Simulation summary

r2SCAN+U shifted to the HSE06 gap gives Mg2V3O8 (No. 186) a n(0) of 2.24, a high-frequency dielectric constant ε∞ of 5.00, an index of refraction at 589 nm of 2.43, a birefringence in the long-wavelength limit of 0.365, an optical birefringence at 589 nm of 0.547 and an E_onset (direct absorption, α = 1/μm) of 2.48 eV. r2SCAN shifted to the HSE06 gap gives CaBePF (No. 129) a n(0) of 2.49, a high-frequency dielectric constant ε∞ of 6.21, an index of refraction at 589 nm of 2.67, a birefringence in the long-wavelength limit of 0.230, an optical birefringence at 589 nm of 0.320 and an E_onset (direct absorption, α = 1/μm) of 2.84 eV. r2SCAN+rVV10 shifted to the HSE06 gap predicts that Rb2NiSb2 (Cmcm) has a n(0) of 2.86, a high-frequency dielectric constant ε∞ of 8.19, an index of refraction at 589 nm of 3.43, a birefringence in the long-wavelength limit of 0.455, an optical birefringence at 589 nm of 0.917 and an E_onset (direct absorption, α = 1/μm) of 1.73 eV. r2SCAN shifted to the HSE06 gap gives K2Li2PaS4 (No. 12) a n(0) of 2.01, a high-frequency dielectric constant ε∞ of 4.06, an index of refraction at 589 nm of 2.09, a birefringence in the long-wavelength limit of 0.090, an optical birefringence at 589 nm of 0.106 and an E_onset (direct absorption, α = 1/μm) of 2.55 eV. r2SCAN shifted to the HSE06 gap predicts that PuNb2O8 (No. 12) has a n(0) of 2.19, a high-frequency dielectric constant ε∞ of 4.80, an index of refraction at 589 nm of 2.25, a birefringence in the long-wavelength limit of 0.229, an optical birefringence at 589 nm of 0.234 and an Abbe number of 25. r2SCAN shifted to the HSE06 gap predicts that MnAsO2At (P21/m) has a n(0) of 2.42, a high-frequency dielectric constant ε∞ of 5.84, an index of refraction at 589 nm of 2.56, a birefringence in the long-wavelength limit of 0.079, an optical birefringence at 589 nm of 0.104 and an Abbe number of 13. r2SCAN shifted to the HSE06 gap with spin–orbit coupling gives CaCdI4 (No. 12) a n(0) of 2.09, a high-frequency dielectric constant ε∞ of 4.38, an index of refraction at 589 nm of 2.19, a birefringence in the long-wavelength limit of 0.032, an optical birefringence at 589 nm of 0.038 and an Abbe number of 15. r2SCAN+rVV10 shifted to the HSE06 gap predicts that CaSnTe2 (No. 123) has a n(0) of 4.59, a high-frequency dielectric constant ε∞ of 21.0, an index of refraction at 589 nm of 3.34, a birefringence in the long-wavelength limit of 0.343, an optical birefringence at 589 nm of 0.755 and an E_onset (direct absorption, α = 1/μm) of 0.63 eV. r2SCAN shifted to the HSE06 gap predicts that Ra3Sc2UO9 (P-3m1) has a n(0) of 2.04, a high-frequency dielectric constant ε∞ of 4.16, an index of refraction at 589 nm of 2.08, a birefringence in the long-wavelength limit of 0.003, an optical birefringence at 589 nm of 0.003 and an Abbe number of 32. r2SCAN+rVV10 shifted to the HSE06 gap gives C9H8O2S (P21) a n(0) of 1.80, a high-frequency dielectric constant ε∞ of 3.25, an index of refraction at 589 nm of 1.86, a birefringence in the long-wavelength limit of 0.104, an optical birefringence at 589 nm of 0.124 and an Abbe number of 19. r2SCAN shifted to the HSE06 gap gives Ba2ZnF6 (No. 64) a n(0) of 1.56, a high-frequency dielectric constant ε∞ of 2.42, an index of refraction at 589 nm of 1.57, a birefringence in the long-wavelength limit of 0.001, an optical birefringence at 589 nm of 0.001 and an Abbe number of 93. r2SCAN shifted to the HSE06 gap gives RbCuHgF6 (No. 74) a n(0) of 1.69, a high-frequency dielectric constant ε∞ of 2.84, an index of refraction at 589 nm of 1.75, a birefringence in the long-wavelength limit of 0.033, an optical birefringence at 589 nm of 0.053 and an Abbe number of 13. r2SCAN shifted to the HSE06 gap predicts that BiInO3 (Pnma) has a n(0) of 2.32, a high-frequency dielectric constant ε∞ of 5.37, an index of refraction at 589 nm of 2.41, a birefringence in the long-wavelength limit of 0.042, an optical birefringence at 589 nm of 0.043 and an Abbe number of 19. r2SCAN+rVV10 shifted to the HSE06 gap gives Sb6O5F8 (P1) a n(0) of 1.86, a high-frequency dielectric constant ε∞ of 3.46, an index of refraction at 589 nm of 1.91, a birefringence in the long-wavelength limit of 0.086, an optical birefringence at 589 nm of 0.096 and an Abbe number of 26. r2SCAN+rVV10 shifted to the HSE06 gap predicts that Sn4OSe3 (Pmn21) has a n(0) of 3.40, a high-frequency dielectric constant ε∞ of 11.5, an index of refraction at 589 nm of 4.07, a birefringence in the long-wavelength limit of 0.056, an optical birefringence at 589 nm of 0.261 and an E_onset (direct absorption, α = 1/μm) of 1.57 eV. r2SCAN shifted to the HSE06 gap predicts that NbV2Al (No. 225) has a n(0) of 5.29, a high-frequency dielectric constant ε∞ of 28.0, an index of refraction at 589 nm of 5.43, an E_onset (direct absorption, α = 1/μm) of 1.33 eV, a theoretical absorption onset relative to the band gap of 0.07 eV and an E_onset (direct absorption, α = 10/μm) of 1.37 eV. r2SCAN+U shifted to the HSE06 gap gives Cr2UVO8 (Cmmm) a n(0) of 2.49, a high-frequency dielectric constant ε∞ of 6.20, an index of refraction at 589 nm of 2.71, a birefringence in the long-wavelength limit of 0.308, an optical birefringence at 589 nm of 0.435 and an E_onset (direct absorption, α = 1/μm) of 2.54 eV. r2SCAN+rVV10 shifted to the HSE06 gap predicts that hexagonal cesium cadmium chloride has a n(0) of 1.78, a high-frequency dielectric constant ε∞ of 3.15, an index of refraction at 589 nm of 1.81, a birefringence in the long-wavelength limit of 0.005, an optical birefringence at 589 nm of 0.005 and an Abbe number of 35. Experiment gives it a refractive index of 1.75 (at 589 nm, along c, grain immersion in white light). r2SCAN shifted to the HSE06 gap gives RbBaAlH6 (No. 216) a n(0) of 1.86, a high-frequency dielectric constant ε∞ of 3.46, an index of refraction at 589 nm of 1.91, an Abbe number of 23, an E_onset (direct absorption, α = 1/μm) of 4.83 eV and a theoretical absorption onset relative to the band gap of 0.88 eV. r2SCAN+rVV10 shifted to the HSE06 gap gives C14H8Br2S2 (No. 15) a n(0) of 1.96, a high-frequency dielectric constant ε∞ of 3.83, an index of refraction at 589 nm of 2.02, a birefringence in the long-wavelength limit of 0.372, an optical birefringence at 589 nm of 0.427 and an Abbe number of 19. r2SCAN shifted to the HSE06 gap predicts that BaSrTcO4 (No. 107) has a n(0) of 2.24, a high-frequency dielectric constant ε∞ of 5.01, an index of refraction at 589 nm of 2.37, a birefringence in the long-wavelength limit of 0.147, an optical birefringence at 589 nm of 0.249 and an Abbe number of 10. r2SCAN+U shifted to the HSE06 gap gives SrAg2FeF8 (No. 10) a n(0) of 2.30, a high-frequency dielectric constant ε∞ of 5.31, an index of refraction at 589 nm of 1.50, a birefringence in the long-wavelength limit of 1.571, an optical birefringence at 589 nm of 0.776 and an E_onset (direct absorption, α = 1/μm) of 0.86 eV. r2SCAN+rVV10 shifted to the HSE06 gap predicts that C14H18Cl2N2O2 (No. 2) has a n(0) of 1.74, a high-frequency dielectric constant ε∞ of 3.03, an index of refraction at 589 nm of 1.78, a birefringence in the long-wavelength limit of 0.241, an optical birefringence at 589 nm of 0.288 and an Abbe number of 25. r2SCAN shifted to the HSE06 gap gives K4Ru2OF10 (I4/mmm) a n(0) of 2.07, a high-frequency dielectric constant ε∞ of 4.27, a birefringence in the long-wavelength limit of 1.291, an optical birefringence at 589 nm of 2.735 and an E_onset (direct absorption, α = 1/μm) of 2.47 eV.